DFT results

According to HSE06+D3, rutile-type CoF2 (remark: D3 may have made this false; near a switch in D3) has a bulk modulus B0 of 114 GPa. In experiments on it, the bulk modulus is 104 GPa (at room temperature, by x-ray diffraction under pressure).
According to DFT-HSE06, Ga on Hf's site next to Y on Zr's site in HfZrO4 in Pc (an ordered alloy) (remark: Ga_Hf–Y_Zr(-4) can rearrange into a lower defect; some electrons of Ga_Hf–Y_Zr(-4) may be the host's own; the host may rearrange around Ga_Hf–Y_Zr(-4)) has a metastable (-3/-4) transition level above the valence band of 5.33 eV and a metastable (-3/-4) transition level below the conduction band of 0.26 eV.
According to PET-OMat-S (machine-learned potential), BaGe3S4 in Cmmm has a mean atomic volume of 23.7 Å^3/atom.
According to r2SCAN+rVV10, TaP (103) [I4_1md] on a ScAlN2 (010) [Pmc2_1] [wurtzite (10-10)] substrate, coincidence cell 3 (remark: this method failed a lab check: work of separation) has a W_sep of 2.19 J m-2.
According to DFT-r2SCAN, NbMnRuAl in F-43m has a λ_dip (reflectance) of 460 nm and a reflectance at the dip of 45 %.
According to r2SCAN with HSE06 band edges, sulfur at the fluorine position in SrVO5SeF in Pbca (growth conditions giving the lowest defect formation energy) (remark: further charges may be stable) has a formation energy E_f of the defect with charge +2 for a Fermi level at the top of the valence band of 1.62 eV, a formation energy E_f of the defect with charge +1 for a Fermi level at the top of the valence band of 3.43 eV, a formation energy E_f of the defect with charge 0 for a Fermi level at the top of the valence band of 5.97 eV and a formation energy E_f of the defect with charge -1 for a Fermi level at the top of the valence band of 8.25 eV.
At the r2SCANh level, TiTeO4 in Pna21 shows a magnetic moment per atom of 0.00 Bohr magnetons per atom.
At the PBE0 level, Ca on Al's site next to La on Al's site in alpha-Al2O3 in R-3c shows an acceptor ionization energy (0/-1) of 1.91 eV.
At the r2SCAN shifted to the HSE06 gap level, RhSr2BaO5 in Immm shows a static index of refraction (electronic only) of 2.79, an ε_inf of 7.81, a long-wavelength Δn of 1.642, a 589 nm birefringence of 1.182 and a lowest photon energy with direct absorption coefficient α_dir ≥ 1 μm⁻¹ of 1.70 eV.
At the r2SCAN+rVV10 level, Al4Sb3As in P-43m shows a ratio of bulk to shear moduli (K/G) of 1.77, a longitudinal sound velocity of 5.09 km s⁻¹, a transverse sound velocity of 2.89 km s⁻¹, an average elastic wave velocity vm of 3.22 km s⁻¹, a TD of 317 K and a theoretical minimum κL of 0.66 W m⁻¹ K⁻¹.
At the DFT-PBEsol level, InRh6Ir in P4/mmm (+3% uniaxial deformation along [001]) shows a mean atomic volume of 14.4 Å^3/atom.
According to DFT-r2SCAN, ZnAlPSe in R3m (at 600 K) has a median phonon mean free path for heat conduction of 55 nm, a median phonon group velocity (heat-carrying modes) of 2.9 km s⁻¹ and a τ_median of heat-conducting phonons of 21 ps.
According to DFT-r2SCAN, ZnAuTi2 in P4/mmm has a Fermi-level density of states of 0.60 per eV per atom.
At the DFT-r2SCAN level, IrGd2O6 in P2_12_12_1 shows a distance to the convex hull of 0.0 meV/atom, a crystal binding energy relative to isolated atoms of 6.03 eV per atom, a mass density of 8.30 g/cm3 and a formation energy with SOC of -2.464 eV per atom.
According to DFT-r2SCAN, Co3Y2Ge in P6_3/mmc has an E_f of -0.33 eV per atom.
At the SevenNet-0 (machine-learned potential) level, Li2SiF6 in P-31m shows an E_f of -3.06 eV per atom. Experimentally, Li2SiF6 (P321) has a formation enthalpy of -2880 kJ/mol (298.15 K).
According to DFT-r2SCAN, GaZnMg2 in Amm2 has a Zn 3d partial density of states at the Fermi level per eV per Zn atom of 0.006, a Ga 4s partial density of states at the Fermi level per eV per Ga atom of 0.056 and a Ga 4p partial density of states at the Fermi level per eV per Ga atom of 0.44.
According to r2SCAN shifted to the HSE06 gap, Np2CdRb3O9 in P-3m1 has a computed offset of the absorption onset above the band gap of 1.12 eV, a lowest photon energy with direct absorption coefficient α_dir ≥ 10 μm⁻¹ of 3.97 eV, a direct optical absorption coefficient α at λ = 589 nm of 0.00 per μm and an ideal solar cell efficiency η (thickness L = 0.5 μm, direct absorption) of 1.0 %.
According to r2SCAN+rVV10, C15H15NO5 in P-1 has a number of 2p electrons per carbon atom in filled states of 2.7, a band center ε_2p − E_VBM of occupied C states of -5.16 eV, a number of 1s electrons per hydrogen atom in filled states of 0.6, a band center ε_1s − E_VBM of occupied H states of -6.15 eV, a number of 2p electrons per oxygen atom in filled states of 4.7 and a band center ε_2p − E_VBM of occupied O states of -3.85 eV.
According to r2SCAN+U+rVV10, CrCl3·6H2O in C2/c has a number of 3d electrons per chromium atom in filled states of 4.1, a band center ε_3d − E_VBM of occupied Cr states of -2.05 eV, a number of 2p electrons per oxygen atom in filled states of 5.0, a band center ε_2p − E_VBM of occupied O states of -5.05 eV, a number of 1s electrons per hydrogen atom in filled states of 0.4 and a band center ε_1s − E_VBM of occupied H states of -7.67 eV.
According to DFT-r2SCAN, In3Ag8Sr in R3m has a Sr 4d partial density of states at the Fermi level per eV per Sr atom of 0.65, an Ag 4d partial density of states at the Fermi level per eV per Ag atom of 0.064, an In 5s partial density of states at the Fermi level per eV per In atom of 0.10 and an In 5p partial density of states at the Fermi level per eV per In atom of 0.93.
According to PET-OMAD-S (machine-learned potential), HfTe2 in P6_3mc (remark: doubtful: it includes the strain energy of another functional's geometry) has an E_f of -0.82 eV per atom.
According to DFT-r2SCAN, Sc2ZrNiAg2Al3 in Amm2 has an unscreened free-carrier plasma energy ħω_p of 3.41 eV, a lowest of the three principal unscreened plasma energies of 2.93 eV, a lowest plasmon energy of 13.67 eV, a −ε′/ε″ (633 nm) of 0.13, a solar absorptivity of the opaque material of 43 % and a visible transmittance T_vis at a film thickness of 10 nm of 27 %.
At the DFT-r2SCAN level, VLiSeS in P-3m1 shows a conduction-band density-of-states effective mass of 3.2 m_0, an effective density of states at the conduction band edge at 300 K of 1.4e+20 cm^-3, a ΔE to next CB (same spin) of 0.01 eV, a mh* of 3.3 m_0, an effective hole mass for density of states calculations of 6.5 m_0 and a 300 K effective density of valence-band states NV of 4.2e+20 cm^-3.
According to DFT-r2SCAN, Co2Re5P12 in Pnnm has an electric field gradient (EFG) Vzz at cobalt nuclei of -1.61 ×10²¹ V/m², an EFG asymmetry parameter η at the Co site of 0.68, an abs(CQ) for Co of 16.4 MHz and a maximum cobalt nuclear quadrupole resonance (NQR) frequency of 3.33 MHz.
According to DFT-r2SCAN, Ba2Sr3Nb10O30 in P1 has a number of 5p electrons per barium atom in filled states of 5.9, a band center ε_5p − E_VBM of occupied Ba states of -10.88 eV, a number of 4d electrons per niobium atom in filled states of 2.5, a band center ε_4d − E_VBM of occupied Nb states of -3.85 eV, a number of 2p electrons per oxygen atom in filled states of 4.9 and a band center ε_2p − E_VBM of occupied O states of -2.42 eV.
At the linear response in r2SCAN level, RhGe4 in P3_121 shows an e-ph coupling parameter λ from the r²SCAN meta-GGA of 0.59.
At the DFT-r2SCAN level, bismuth at the tin position (site 1 of 3) in Sn4Ag3MgBa2 in C222 (substituted fraction x = 1/12) shows a D(E) averaged from about 0.4 eV below to about 0.4 eV above EF of 0.406 states/eV per atom.
According to DFT-r2SCAN, Co4Ga in I4/m has a real dielectric function ε1(633 nm) of -9.2 and an Im(ε) at 633 nm of 18.
According to r2SCAN shifted to the HSE06 gap, AgTl2LiF8 in P-1 has a static index of refraction (electronic only) of 1.81, an ε_inf of 3.27, a refractive index n (λ = 589 nm) of 1.65, a long-wavelength Δn of 0.157, a 589 nm birefringence of 0.363 and a lowest photon energy with direct absorption coefficient α_dir ≥ 1 μm⁻¹ of 1.38 eV.
According to DFT-HSE06, an oxygen interstitial neighboring an interstitial hydrogen atom in c-In2O3 has an association energy (energy cost of separating the pair) for Fermi level in the middle of the gap of 0.15 eV, an association energy (energy cost of separating the pair) for Fermi level at the conduction band minimum of 1.31 eV and an association energy (energy cost of separating the pair) for neutral defects of 0.56 eV.
According to r2SCAN + SOC, electrons in Rb3NaBe2F8 in P-3m1 has a Seebeck coefficient at 900 K and a carrier concentration of 1e+18 cm⁻³ of -554 μV K⁻¹, a Seebeck coefficient at 900 K and a carrier concentration of 1e+19 cm⁻³ of -357 μV K⁻¹ and a Seebeck coefficient at 900 K and a carrier concentration of 1e+20 cm⁻³ of -172 μV K⁻¹.